First-principles data

At the HSE level, LaMnGe in P4/nmm (+2% uniaxial strain along [001], other dimensions held) shows a calculated band gap of 0.00 eV.

According to HSE, Dy3Au3P4 in #220 (remark: 4f levels left out) has a calculated band gap of 1.60 eV.

According to r²SCAN+rVV10, CsSbSe3 in #4 has a calculated band gap of 1.52 eV.

According to DD-PBE0, GaAl5As6 in #25 has a calculated band gap of 1.93 eV.

According to DFT-LDA, V2TiReS8 in #6 has a calculated band gap of 0.00 eV.

At the r²SCAN level, Hf3Ti5N10 in #12 shows a calculated band gap of 0.00 eV.

According to HSE, Cd2ZnSe2S in #36 has a calculated band gap of 2.03 eV.

At the r²SCAN level, TaVNi6 in #25 shows a calculated band gap of 0.00 eV.

According to r²SCAN-L, Mo2Si in #140 (on the lattice of Ta2Si) has a calculated band gap of 0.00 eV.

At the r²SCAN level, Cu2CdSnTe4 in #121 (+1% uniaxial strain along [110]) (remark: doubtful: the gap is so narrow that the bands may be crossed or inverted) shows a calculated band gap of 0.14 eV.

According to SCAN, Ba3MgO in Pm-3m (+1% biaxial strain in the (001) plane) has a calculated band gap of 0.00 eV.

According to HSE, (NH4)2PO3F·H2O in #14 has a calculated band gap of 6.83 eV.

According to HSE, Ce2Cu2Hg in #65 has a calculated band gap of 0.00 eV.

At the HSE level, Ca6N3H2I in #164 shows a calculated band gap of 2.80 eV.

According to GGA-PBEsol, Fe4TiSi3 in #123 (+2% biaxial strain in the (001) plane) has a calculated band gap of 0.00 eV.

According to HSE, MgPtSn in F-43m has a calculated band gap of 0.00 eV.

According to r²SCAN+rVV10, Zn3AsBr3 in #6 has a calculated band gap of 1.62 eV.

According to HSE, Mn2AuBr8 in #12 has a calculated band gap of 0.00 eV.

According to r²SCAN, Sc2Ir3Si in #166 has a calculated band gap of 0.00 eV.

According to PBEsol+D3, C12H10Cl2ZnN2O4 in P-1 (+3% uniaxial strain along [100]) has a calculated band gap of 2.35 eV.

According to AM05, KV2O4(IO3)3 in Ima2 has a calculated band gap of 1.52 eV.

According to HSE, CaO (+1.5% uniaxial strain along [110]) has a calculated band gap of 5.21 eV. In the lab, unstrained CaO (Fm-3m) shows a band gap of 7.0 eV.

According to GGA-PBEsol, MgTe in F-43m has a calculated band gap of 2.35 eV. In experiments on it, the band gap is 3.6 eV.

At the r²SCAN level, Ni3MoAl2B4 in Cm shows a calculated band gap of 0.00 eV.